r2SCAN predicts that Zn₄Al in No. 166 has a bulk elastic modulus of 88 GPa. r2SCAN predicts that FeSiB in No. 63 has a bulk elastic modulus of 164 GPa. r2SCAN gives LaPO4 in I41/amd a bulk elastic modulus of 124 GPa. In the lab, LaPO4 (P21/c) shows a bulk modulus of 125 GPa (single crystal, high-pressure single-crystal X-ray diffraction). r2SCAN gives La₂Hf₂O₇ in No. 36 a bulk elastic modulus of 116 GPa. PET-OMAD-S (machine-learned potential) predicts that NaKS in No. 216 has a bulk elastic modulus of 23 GPa. r2SCAN+rVV10 predicts that TlInCl2 in Amm2 has a bulk elastic modulus of 23 GPa. r2SCAN predicts that CoZr₄S₈ in No. 12 has a bulk elastic modulus of 60 GPa. r2SCAN gives SrPdGa₂Ge in No. 63 a bulk elastic modulus of 75 GPa. r2SCAN predicts that PdCrTiO6 in P42nm has a bulk elastic modulus of 230 GPa. r2SCAN gives AgZn₂Al₂ in No. 166 a bulk elastic modulus of 97 GPa. PBEsol predicts that Ta3Pd in Cmmm has a bulk elastic modulus of 216 GPa. r2SCAN predicts that Zr₄InAlC₂ in No. 187 has a bulk elastic modulus of 129 GPa. r2SCAN+rVV10 predicts that Y₃GaTe₂ in No. 71 has a bulk elastic modulus of 63 GPa. r2SCAN+rVV10 predicts that Ge₄S₅ in No. 164 has a bulk elastic modulus of 33 GPa. r2SCAN predicts that TiZnSb in No. 129 has a bulk elastic modulus of 88 GPa. r2SCAN gives MoPd₂Ag in No. 123 a bulk elastic modulus of 176 GPa.